First-principles data

Ca2CrAl3 in P63/mmc; r2SCAN meta-GGA; N(E$_F$): 0.42 per eV per atom
HgCu$_2$SiS$_4$ in Pmn2$_1$, Cr substitutional on Si, 1 out of 4; PBEsol+DMFT; long-time d-shell moment in the paramagnet (maximum over sites): 2.397 μ_B; maximum short-time (τ = 0) d-shell moment: 2.817 μ_B
Sn$_2$Ra$_3$O$_5$S$_2$ in I4/mmm; r2SCAN+rVV10; computed VBM–CBM gap: 0.62 eV
MoO$_3$ in P$\bar{1}$; r2SCANh; enthalpy of formation: -2.03 eV/atom [observed: MoO3 (molybdite, Pnma): formation enthalpy -745.2 kJ/mol, or -1.931 eV/atom (298 K)]
AgCu$_2$La$_2$ in Cmmm; r2SCAN meta-GGA; compression modulus: 58 GPa
orpiment (As2S3) in P21/c, -3.6% uniaxial strain along [001]; HSE06+D3(BJ); computed smallest direct gap: 2.995 eV [observed: unstrained As2S3 (phase not stated): smallest direct gap 2.8 eV (single crystal, absorption)]
Ca(SCN)$_2$·4H$_2$O in P3$_2$21; r2SCAN+rVV10; phonon cut-off frequency ν$_{max}$: 3633 cm^-1; maximum longitudinal phonon frequency at the Gamma point: 3633 cm^-1; arithmetic mean of the phonon frequencies: 938 cm^-1; Debye temperature from the mean lattice vibrational frequency: 1800 K; width of the widest forbidden frequency range between phonon bands: 1310 cm^-1; zero-point energy: 174.5 meV per atom
FePd8Ga2 in C2/m; r2SCAN meta-GGA; net magnetization: 0.28 T; electron spin polarisation at ε$_F$: -30 %
Ge$_2$TeS in P2$_1$/m; r2SCAN + SOC (remark: The undoped crystal's own electrons and holes change the coefficient by 10 μV/K or more up to 10¹⁸ per cm³ at 600 K and up to 10¹⁹ at 900 K, and the second set's often at heavier doping and lower temperature too. Those values hang on the gap, and on giving electrons and holes the same relaxation time. r2SCAN usually makes a gap too narrow. HSE06 gives these bands a gap of 0.83 eV); undoped Seebeck coefficient at 300 K: 299 uV/K; undoped Seebeck coefficient at 600 K: 194 uV/K; undoped Seebeck coefficient at 900 K: 142 uV/K
Au3GaSn in C2/m; r2SCAN meta-GGA; mean Au Bader volume: 22.5 Å³; mean Ga Bader volume: 13.5 Å³; mean Sn Bader volume: 19.8 Å³
Rb$_2$NaUBr$_6$ in P2$_1$/c, monoclinic; r2SCAN+U; magnetization M: 0.30 μ_B/atom
VCu$_3$O$_4$ in C2/c; HSE06 hybrid DFT; computed VBM–CBM gap: 2.01 eV [observed: VCu3O4 (I-42m): optical gap 1.17 eV (roughly, at an unstated temperature, by diffuse reflectance, on a powder)]